Calculated properties

Task: estimate the r2SCAN+rVV10 result for NiTiF8 (Pmmn).
Answer: volume 11.4 Å³ per atom

Q: What does HSE06 hybrid DFT give for ScTiNO2 (Imma)?
A: The volume is 10.6 Å³ per atom.

Task: estimate the r2SCAN meta-GGA result for Fe3Pt5Si (P4/mmm, no. 123).
Answer: volume 14.5 Å³ per atom

Task: estimate the DFT-LDA result for Pb5S2Se3 (R3m).
Answer: volume 33.7 Å³ per atom

Q: What does r2SCAN meta-GGA give for Ta2W2Re (I4mm)?
A: The volume is 16.4 Å³ per atom.

Task: estimate the r2SCAN meta-GGA result for HfRhAu (I4mm, no. 107).
Answer: volume 17.2 Å³ per atom

Q: What does r2SCAN meta-GGA give for Cs2Ga2TaO5(AsO4) (P21/m, no. 11)?
A: The volume is 16.4 Å³ per atom.

When AgBi2Se3Cl (P21/m) is measured, the volume is 25.25 Å³/atom (diffraction).
Q: What does r2SCAN+rVV10 give for AgBi2Se3Cl (P21/m, no. 11)?
A: The volume is 25.4 Å³ per atom.

Measurements on NbAu2 (P6/mmm) find a volume of 16.89 Å³/atom (diffraction).
Q: What does PET-OMAD-S (machine-learned potential) give for NbAu2 (P6/mmm, no. 191)?
A: The volume is 16.8 Å³ per atom.

Task: estimate the r2SCAN+U result for dicobalt titanate (Imma, no. 74).
Answer: volume 10.8 Å³ per atom

Task: estimate the r2SCAN+rVV10 result for C12H18FeO6Sn (P-1).
Answer: volume 10.2 Å³ per atom

Task: estimate the r2SCAN meta-GGA result for CaCu2As2 (P4/nmm, no. 129).
Answer: volume 17.6 Å³ per atom

Task: estimate the r2SCAN meta-GGA result for Ta5In11 (P4mm).
Answer: volume 20.5 Å³ per atom

Task: estimate the r2SCAN meta-GGA result for Y3Cu3Al (C2/m, no. 12).
Answer: volume 20.9 Å³ per atom

Q: What does r2SCAN meta-GGA give for Cr5C2Se (Cmmm, no. 65)?
A: The volume is 13.0 Å³ per atom.

Q: What does r2SCAN meta-GGA give for NbMoPd4 (Pmmm, no. 47)?
A: The volume is 15.2 Å³ per atom.

Q: What does r2SCAN meta-GGA give for EuZrSi3O9 (P-6c2, no. 188)?
A: The volume is 13.7 Å³ per atom.

Q: What does r2SCAN meta-GGA give for Sc2ThN3 (P-3m1, no. 164)?
A: The volume is 13.3 Å³ per atom.

Task: estimate the r2SCAN meta-GGA result for VPd12Au3 (P4/mmm, no. 123).
Answer: volume 15.3 Å³ per atom

Task: estimate the r2SCAN meta-GGA result for Zr2RhCu (P21/m, no. 11).
Answer: volume 17.9 Å³ per atom

Task: estimate the GGA-PBEsol result for Cu2CaSnSSe3 (Cm, no. 8).
Answer: volume 24.2 Å³ per atom

Q: What does HSE06 hybrid DFT give for Ag4TiTe4 (I-42m) (-3% biaxial strain in the (110) plane)?
A: The volume is 28.9 Å³ per atom.

Task: estimate the PET-OMat-S (machine-learned potential) result for Cu2AuIn2 (P3m1, no. 156).
Answer: volume 18.5 Å³ per atom

Q: What does DFT-LDA give for InSeS (C2/m)?
A: The volume is 22.4 Å³ per atom.